Simulation summary

According to r²SCAN, hexagonal Hf₂TaInC₂ (P6₃/mmc, No. 194) has a mean atomic volume of 15 A^3/atom.
According to r²SCAN, Ce2US3 (P-3m1) has a mean atomic volume of 24 A^3/atom.
According to r²SCAN+rVV10, orthorhombic MgBi₂ (Pnnm, No. 58) has a mean atomic volume of 30 A^3/atom.
At the r²SCAN+rVV10 level, orthorhombic Co₂Sb₂Se₅ (Pmc2₁, No. 26) (NM calculation) shows a mean atomic volume of 21 A^3/atom.
At the LDA level, YCu2Al3 (P6/mmm) shows a mean atomic volume of 16 A^3/atom.
According to r²SCAN+D3(BJ), tetragonal ZrNbTi₂V₂Ru₂ (P-4m2, No. 115) has a mean atomic volume of 16 A^3/atom.
According to GGA-PBEsol, CdHg2S2Se (Cmc21) has a mean atomic volume of 26 A^3/atom.
According to r²SCAN, trigonal TiNb₂MoN₄ (P3m1, No. 156) has a mean atomic volume of 10 A^3/atom.
According to r²SCAN, CsTi8Ta8C8P4Se8 (P-6m2) has a mean atomic volume of 18 A^3/atom.
At the r²SCAN level, orthorhombic CaLa₃Au₂ (Pmc2₁, No. 26) shows a mean atomic volume of 30 A^3/atom.
Measurements on TiBO3 (R-3c) find a volume of 9.42 Å³/atom (diffraction). According to r²SCAN+rVV10, calcite-type TiBO₃ has a mean atomic volume of 9 A^3/atom.
According to r²SCAN, orthorhombic BaCuAmS₃ (Cmcm, No. 63) has a mean atomic volume of 24 A^3/atom.
In experiments on Ba2MgWO6 (Fm-3m), the volume is 13.35 Å³/atom (diffraction). According to HSE, double perovskite Ba2MgWO6 (Fm-3m) has a mean atomic volume of 13 A^3/atom.
At the r²SCAN+rVV10 level, Sr2P7Cl (C2/c) shows a mean atomic volume of 24 A^3/atom.
According to r²SCAN, tetragonal Ti₃Tl (I4/mmm, No. 139) has a mean atomic volume of 18 A^3/atom.
At the r²SCAN level, orthorhombic Y₃NbN₄ (Cmmm, No. 65) shows a mean atomic volume of 13 A^3/atom.
According to HSE06+D3(BJ), triclinic C₁₆H₂₀S₂ (P-1, No. 2) has a mean atomic volume of 9 A^3/atom.
According to GGA-PBEsol, tetragonal Ti₂AlCu (P4/mmm, No. 123) has a mean atomic volume of 15 A^3/atom.
According to r²SCAN+U, orthorhombic Y₂FeRuO₇ (Imma, No. 74) has a mean atomic volume of 12 A^3/atom.
According to r²SCAN, Y2Tc3Os (P63/mmc) has a mean atomic volume of 18 A^3/atom.
At the r²SCAN level, rhombohedral Zn₂SeTe (R3m, No. 160) shows a mean atomic volume of 26 A^3/atom.
At the r²SCAN level, monoclinic Ag₆Zn₃Al (P2₁/m, No. 11) shows a mean atomic volume of 16 A^3/atom.
As measured, unstrained KNbO3 (P4mm) has a volume of 12.98 Å³/atom (diffraction). At the r²SCAN level, rhombohedral KNbO₃ (-2% (0001) biaxial strain) shows a mean atomic volume of 13 A^3/atom.
At the r²SCAN level, cubic Fe₁₃Si₃ (Pm-3m, No. 221) shows a mean atomic volume of 11 A^3/atom.
At the SevenNet-0 (machine-learned potential) level, hexagonal CoPt₅ (P-62m, No. 189) shows a mean atomic volume of 15 A^3/atom.
According to TM, tetragonal Zr₂Si₃C₄Ge (I-4m2, No. 119) has a mean atomic volume of 14 A^3/atom.
At the r²SCAN+rVV10 level, monoclinic IrSbTe₄ (Pc, No. 7) shows a mean atomic volume of 28 A^3/atom.
At the r²SCAN level, hexagonal ScRuGe (P-62m, No. 189) shows a mean atomic volume of 16 A^3/atom.
When Cu2As (P4/nmm) is measured, the volume is 14.21 Å³/atom (diffraction). At the GGA-PBEsol level, tetragonal Cu₂As (P4/nmm, No. 129) shows a mean atomic volume of 14 A^3/atom.
According to r²SCAN, Mg6In5 (Cmmm) has a mean atomic volume of 24 A^3/atom.
According to r²SCAN+D3(BJ)-ATM, tetragonal Na₂AlGaSe₄ (I-42m, No. 121) has a mean atomic volume of 23 A^3/atom.
According to rigid-ion Morse (force field), rhombohedral Ba₃Sc₄O₉ (R-3, No. 148) (-2% (0001) biaxial strain) has a mean atomic volume of 14 A^3/atom.